According to r²SCAN+rVV10 and r²SCAN, SrMo2O5(SeO3)2 (space group P-1) has a strongest Raman line of 969 cm-1, a strongest Raman line percent of area of 19, a strongest Raman line efficiency of 510 ×10⁻⁹ per cm per sr, a total Raman efficiency of 2700 ×10⁻⁹ per cm per sr and a mean electronic permittivity of 3.84. At the r²SCAN level, SrB5O7F3 (space group Cmc21) shows a strongest Raman line of 86 cm-1, a strongest Raman line percent of area of 10, a strongest Raman line efficiency of 5.1 ×10⁻⁹ per cm per sr, a total Raman efficiency of 51 ×10⁻⁹ per cm per sr and a mean electronic permittivity of 2.31. According to r²SCAN, TaMnFeGe (space group F-43m) has a strongest Raman line of 193 cm-1, a strongest Raman line percent of area of 66, a strongest Raman line efficiency of 490 ×10⁻⁹ per cm per sr, a total Raman efficiency of 740 ×10⁻⁹ per cm per sr and a mean electronic permittivity of 27.86. According to r²SCAN, BaHf(AsO4)2 (space group C2/m) has a strongest Raman line of 893 cm-1, a strongest Raman line percent of area of 24, a strongest Raman line efficiency of 110 ×10⁻⁹ per cm per sr, a total Raman efficiency of 430 ×10⁻⁹ per cm per sr and a mean electronic permittivity of 3.04. At the r²SCAN+rVV10 and r²SCAN level, C12H6N2O4Pb (space group Pmn21) shows a strongest Raman line of 1317 cm-1, a strongest Raman line percent of area of 17, a strongest Raman line efficiency of 880 ×10⁻⁹ per cm per sr, a total Raman efficiency of 5300 ×10⁻⁹ per cm per sr and a mean electronic permittivity of 3.71. At the r²SCAN level, PbTi3O7 (space group P21/m) shows a strongest Raman line of 130 cm-1, a strongest Raman line percent of area of 11, a strongest Raman line efficiency of 650 ×10⁻⁹ per cm per sr, a total Raman efficiency of 6100 ×10⁻⁹ per cm per sr and a mean electronic permittivity of 5.94. According to r²SCAN, LiNbO3-type lithium tantalate has a strongest Raman line of 597 cm-1, a strongest Raman line percent of area of 22, a strongest Raman line efficiency of 490 ×10⁻⁹ per cm per sr, a total Raman efficiency of 2200 ×10⁻⁹ per cm per sr and a mean electronic permittivity of 4.63. Measurements on it find an electronic permittivity of 4.53 (single crystal, along c, 300 K, infrared reflectivity fit). According to r²SCAN+rVV10 and r²SCAN, Li2C6H4O8S2·2H2O (space group P-1) has a strongest Raman line of 1080 cm-1, a strongest Raman line percent of area of 17, a strongest Raman line efficiency of 110 ×10⁻⁹ per cm per sr, a total Raman efficiency of 620 ×10⁻⁹ per cm per sr and a mean electronic permittivity of 2.64. At the r²SCAN level, Ba6ZrO8 (space group Fm-3m) shows a strongest Raman line of 361 cm-1, a strongest Raman line percent of area of 48, a strongest Raman line efficiency of 32 ×10⁻⁹ per cm per sr, a total Raman efficiency of 67 ×10⁻⁹ per cm per sr and a mean electronic permittivity of 3.67. According to r²SCAN, Sc2Zr5O13 (space group R3) has a strongest Raman line of 520 cm-1, a strongest Raman line percent of area of 6, a strongest Raman line efficiency of 42 ×10⁻⁹ per cm per sr, a total Raman efficiency of 710 ×10⁻⁹ per cm per sr and a mean electronic permittivity of 4.87. According to r²SCAN, Au3AsS3 (space group R3c) has a strongest Raman line of 64 cm-1, a strongest Raman line percent of area of 23, a strongest Raman line efficiency of 4300 ×10⁻⁹ per cm per sr, a total Raman efficiency of 19000 ×10⁻⁹ per cm per sr and a mean electronic permittivity of 8.58. At the r²SCAN level, SnS2 (space group Fd-3m) shows a strongest Raman line of 322 cm-1, a strongest Raman line percent of area of 97, a strongest Raman line efficiency of 3000 ×10⁻⁹ per cm per sr, a total Raman efficiency of 3100 ×10⁻⁹ per cm per sr and a mean electronic permittivity of 6.36. Experiment gives SnS2 (P-3m1) an electronic permittivity of 7.6 (in the basal plane).